Calculations on C3H6N8O (P2_1/c) (P = 2 GPa) with HSE06+D3(BJ) yield a calculated lowest direct bandgap of 4.218 eV.
With GW (G0W0 from LDA), we obtain for 1T-HfS2 (P-3m1) (-3% uniaxial strain along [11-20]) a calculated lowest direct bandgap of 2.741 eV.
With MN15, we obtain for ordered In0.75Ga0.25P0.5Sb0.5 (C2) (+2% equibiaxial strain in (100)) a calculated lowest direct bandgap of 1.520 eV.
With HSE06, we obtain for Cl4 Cs1 K2 Tl1 (P2/m) a calculated lowest direct bandgap of 5.196 eV.
Calculations on calcium oxide (-3% biaxial strain in (111), no Poisson relaxation) with r²SCAN yield a calculated lowest direct bandgap of 4.468 eV. Experiment gives unstrained CaO (NaCl type, Fm-3m) a smallest direct gap of 6.88 eV (single crystal, 2 K, direct gap at X point).
Calculations on β-gallium oxide (+2.4% equibiaxial strain in (100)) with B3PW91 yield a calculated lowest direct bandgap of 4.291 eV. In the lab, unstrained Ga2O3 (β, C2/m) shows a smallest direct gap of 4.9 eV (ARPES).
With HSE06+D3(BJ), we obtain for Ga1 S2 Sb3 Se2 Te2 (Cm) a calculated lowest direct bandgap of 0.819 eV.
With LDA, we obtain for C22F14 (C2/m) (at 8 GPa) a calculated lowest direct bandgap of 1.980 eV. When C22F14 (P21/c) is measured, the optical gap is 1.78 eV (film, spectroscopic ellipsometry).
Calculations on ordered ScSbS1.5Te1.5 (P2/m) with HSE06+D3(BJ) yield a calculated lowest direct bandgap of 1.011 eV.
With PBEsol, we obtain for Ga1 In1 O3 (P6_1) (-3% uniaxial deformation along [0001]) a calculated lowest direct bandgap of 2.072 eV. When unstrained Ga1 In1 O3 (β-Ga2O3 type, C2/m) is measured, the band gap is 3.3 eV (approximate).
With r2SCAN50, we obtain for palladinite (palladium oxide) a calculated lowest direct bandgap of 4.953 eV. As measured, it has an optical gap of 0.8 eV (298 K, Kramers-Kronig analysis).
With evGW0@r2SCAN, we obtain for Cd1 S3 Zn2 (I-4m2) (+3% biaxial strain in (001), no Poisson relaxation) a calculated lowest direct bandgap of 2.849 eV.
With HSE06, we obtain for Ca2 I1 N1 (P6_3/mmc) a calculated lowest direct bandgap of 3.543 eV.
Calculations on ordered In0.75Ga0.25Se0.75S0.25 (Pmc2_1) with HSE06+D3 yield a calculated lowest direct bandgap of 1.465 eV.
With r²SCAN, we obtain for ordered In0.75Al0.25P0.5Sb0.5 (Amm2) a calculated lowest direct bandgap of 0.385 eV.
Calculations on lanthanum tantalate (I4_1/a) (P = 1.5 GPa) with HSE06 yield a calculated lowest direct bandgap of 6.536 eV.
With B3PW91, we obtain for Ag1 Sb1 Te1 (C2/c) a calculated lowest direct bandgap of 1.268 eV.
Calculations on ordered Cd0.2Zn0.8Se0.6Te0.4 (Cm) (+1.6% biaxial strain in (001), no Poisson relaxation) with PBEsol yield a calculated lowest direct bandgap of 0.631 eV.
Calculations on the (010) surface of Mg2CdZnSe4 (Cm) (6.3 Å film) with r2SCAN+D3(BJ) yield a calculated lowest direct bandgap of 2.806 eV.
With r²SCAN, we obtain for ordered PbS0.25Se0.5Te0.25 (C2/m) (+1.5% biaxial strain in (001), no Poisson relaxation) a calculated lowest direct bandgap of 0.869 eV.
Calculations on C12H12Cl4N2Pd (P-1) with HISS yield a calculated lowest direct bandgap of 2.935 eV.
With HSEsol, we obtain for ordered Mg0.5Hg0.5Te (P3m1) (P = 4 GPa) a calculated lowest direct bandgap of 1.169 eV.
With HSE06, we obtain for red lead (Pbam) (+3% uniaxial deformation along [010]) a calculated lowest direct bandgap of 2.579 eV.
With LDA, we obtain for C12H6N2O2S2 (P2_1/c) (P = 6 GPa) a calculated lowest direct bandgap of 0.807 eV.
Calculations on CdZnS2 (P-4m2) with HSE06@PBE yield a calculated lowest direct bandgap of 2.493 eV.
With r²SCAN, we obtain for Sr2Ga2Si2PN5 (P1) a calculated lowest direct bandgap of 2.853 eV.
With HSE06@PBE, we obtain for wurtzite LiBr (P63mc) (at 3 GPa) a calculated lowest direct bandgap of 6.363 eV. Measurements on LiBr (rock salt, Fm-3m) at ambient pressure find a band gap of 7.6 eV (mostly low-temperature values).
With BLYP, we obtain for La1 Na2 Te4 Y1 (P2/m) a calculated lowest direct bandgap of 1.406 eV.
Calculations on In2Al3As2Sb3 (R3m) (-1.5% biaxial strain in the (0001) plane) with HSE06 yield a calculated lowest direct bandgap of 1.012 eV, an energy relative to the unstrained structure of 5.227 meV per atom and a mean in-plane stress σ∥ (positive = tensile) of -1.966 GPa.
Calculations on ordered Mg0.5Cd0.5S0.5Se0.5 (P3m1) (+2% equibiaxial strain in (0001)) with M05-2X yield a calculated lowest direct bandgap of 4.519 eV.
Calculations on X2-Sc2SiO5 (C2/c) (+1.5% biaxial strain in the (001) plane, other dimensions held) with GW (G0W0 from r2SCAN) yield a calculated lowest direct bandgap of 7.081 eV.
Calculations on Cs1 H1 Na1 P1 (P3m1) with DD-r2SCANH yield a calculated lowest direct bandgap of 2.654 eV.